Simulation summary

SnPb5O8 [P-1] | rev-vdW-DF2 | calculated minimum vertical band gap: 2.417 eV
Li2MgZnH6 [R3], at 6 GPa | HSE06 hybrid DFT | calculated minimum vertical band gap: 4.328 eV
BeCdSe2 (beryllium cadmium selenide) [Pmc21, #26] | LAK | calculated minimum vertical band gap: 2.464 eV
MgBi2O6 [P42/mnm], -1.5% uniaxial strain along [110] | r2SCAN meta-GGA (remark: doubtful: the gap is so narrow that the bands may be crossed or inverted) | calculated minimum vertical band gap: 0.060 eV; vs experimental value: MgBi2O6 (P42/mnm): band gap = 1.8 eV (approximate, n-type conducting)
TlCuTiTe3 [P21/m], (010) surface, 3.9 Å film | r2SCAN meta-GGA | calculated minimum vertical band gap: 1.108 eV
zincblende GaAs [F-43m, #216], +2.4% uniaxial strain parallel to [111] | MS2 | calculated minimum vertical band gap: 0.637 eV; vs experimental value: unstrained GaAs (zincblende, F-43m): band gap = 1.42 eV (300 K, spectroscopic ellipsometry)
Mg2GeSiP4 [I-4] | DFT-LDA | calculated minimum vertical band gap: 1.334 eV
PbS (lead sulfide) [P21/m, #11] | HLE16 | calculated minimum vertical band gap: 1.994 eV; vs experimental value: PbS (rocksalt, Fm-3m): smallest direct gap = 0.41 eV (300 K)
C6H18SSi2 [C2/c], at 6 GPa | HSE06+D3 | calculated minimum vertical band gap: 6.199 eV
KLiSe (potassium lithium selenide) [P4/nmm, #129] | GW (G₀W₀@PBEsol) | calculated minimum vertical band gap: 4.214 eV
InNbO4 (indium niobium oxide) [Cmcm, #63] | HSE06 hybrid DFT | calculated minimum vertical band gap: 5.278 eV
Cs2BaTe2 (cesium barium telluride) [Ibam, #72] | rMS-RPBEl | calculated minimum vertical band gap: 2.824 eV
ZrTeHI [R3m, #160] | HISS | calculated minimum vertical band gap: 2.627 eV | reciprocal of the direction-averaged inverse hole effective mass: 0.562 mₑ
CuYS2 (copper yttrium sulfide) [Pnma, #62] | HISS | calculated minimum vertical band gap: 2.693 eV
ThSnS3 (thorium tin sulfide) [P21/m, #11] | DD-RSH-CAM | calculated minimum vertical band gap: 1.618 eV
MgZn3S2Se2 [R3m, #160], -1% uniaxial strain parallel to [0001] | HSE06 hybrid DFT | calculated minimum vertical band gap: 2.693 eV
LiBeAs [P63mc], (11-20) surface, 3.8 Å film | HISS | calculated minimum vertical band gap: 1.988 eV
InAlS3 [R3m], +2.25% biaxial strain in the (0001) plane, other dimensions held | HSE06+D3(BJ) | calculated minimum vertical band gap: 2.665 eV
La2GeBr2 [P-3m1, #164], with the lattice vectors of La2SiBr2 | vdW-DF-C09 | calculated minimum vertical band gap: 0.244 eV
In3AlN4 (indium aluminum nitride) [Cm, #8] | r2SCAN meta-GGA | calculated minimum vertical band gap: 0.579 eV
Ba3SnS4 (barium tin sulfide) [Pmm2, #25], pressurized to 2 GPa | HSE06 hybrid DFT | calculated minimum vertical band gap: 1.232 eV
CdMgS2 (cadmium magnesium sulfide) [P4/mmm, #123] | DFT (PBEsol) (remark: doubtful: the gap is so narrow that the bands may be crossed or inverted) | calculated minimum vertical band gap: 1.389 eV
Zn2InNO2 [Cmc21, #36] | r2SCAN meta-GGA | calculated minimum vertical band gap: 0.700 eV
ZrSnPtS6 (zirconium tin platinum sulfide) [P3m1, #156], +0.5% (0001) biaxial strain | MVS | calculated minimum vertical band gap: 1.725 eV
Mg2Be3SSe4 [R3m, #160] | GW (G₀W₀@r2SCAN) | calculated minimum vertical band gap: 4.348 eV
CaZn3SeTe3 [R3m, #160] | HSEsol | calculated minimum vertical band gap: 2.096 eV
SeO3 [P-421c, #114], pressurized to 2 GPa | TASK | calculated minimum vertical band gap: 3.731 eV
KAcTe2 (potassium actinium telluride) [P63/mmc, #194] | MVS | calculated minimum vertical band gap: 2.896 eV
double perovskite Ba2ZnMoO6 | MS-PBEl | calculated minimum vertical band gap: 2.561 eV
ScInAl2O6 (scandium indium aluminum oxide) [P-3m1, #164] | HSE06 hybrid DFT | calculated minimum vertical band gap: 4.893 eV
LaY4LuO9 [Cm] | ωB97X | calculated minimum vertical band gap: 10.80 eV
Ca2SSe [P4/mmm, #123], +1.5% (001) biaxial strain | BLYP+D3(BJ) | calculated minimum vertical band gap: 2.426 eV